First-principles data

crystal; symmetry; system; theory; remark; atomic volume [Å^3/atom]; measured
Li3GaAl2O6; C2/m, #12; -; r2SCAN; -; 8.3; -
Sr4As3PF4; Cm, #8; -; PET-MAD-S 1.6 (machine-learned potential); -; 20.5; -
AgCd2GaTe4; I-42m, #121; -; PET-OMAD-S (machine-learned potential); -; 32.1; -
Cu13Ge2; C2/m; -; r2SCAN; -; 11.9; -
LiAlSnPbO6; R3, #146; -; SevenNet-l3i5 (machine-learned potential); -; 11.5; -
Pd3Sb2; Ibam, #72; -; HSE06; -; 18.9; -
YCu5; F-43m, #216; -; r2SCAN; -; 14.2; YCu5 (P6/mmm): volume 14.81 Å³/atom (diffraction)
Li5InF8; I-4m2, #119; -; HISS; -; 9.4; -
K3LiNp2S6; C2/m, #12; -; r2SCAN+rVV10; -; 25.4; -
KIn2NpI6; R3, #146; -; r2SCAN+rVV10; -; 45.8; -
ordered ZnS0.25Se0.75; P3m1, #156; -; PET-OMat-S (machine-learned potential); -; 22.8; -
WCu4Al3; P4/mmm, #123; -; HSE12+SOC; doubtful: it relaxed to a cell whose proportions differ from the given one's by over 8%; 13.1; -
V72Ge23AsN24; Fmm2, #42; no spin; r2SCAN; -; 11.8; -
monoclinic HfO2; P21/c, #14; +2% biaxial strain in the (010) plane; r2SCAN; -; 11.6; unstrained HfO2 (P21/c): volume 11.53 Å³/atom (diffraction)
V8Cd; I4/mmm, #139; -; r2SCAN; -; 14.1; -
Hf3Ru2Fe; P4/mmm; at 12 GPa; r2SCAN; -; 15.5; -
Ti3C2Ge; P63/mmc, #194; -0.8% biaxial strain in the (0001) plane; r2SCAN; -; 12.1; -
TlYS2; R3m; -; LDA; -; 24.4; -
V13O33; Cm, #8; -; r2SCAN+U; -; 15.0; -
Mg2Hg4Se5S; Cm, #8; -; PET-OMat-S (machine-learned potential); -; 28.7; -
monoclinic In2Ge2O7; -; -; r2SCAN; -; 13.0; volume 12.73 Å³/atom (300 K, diffraction)
Mg5ZnSe; P4/mmm, #123; -; AM05; -; 21.8; -
PtAl3; Pm-3m, #221; -; r2SCAN; -; 14.8; -
MgZnS2; Pna21; +1% biaxial strain in the (001) plane; r2SCAN; -; 21.4; -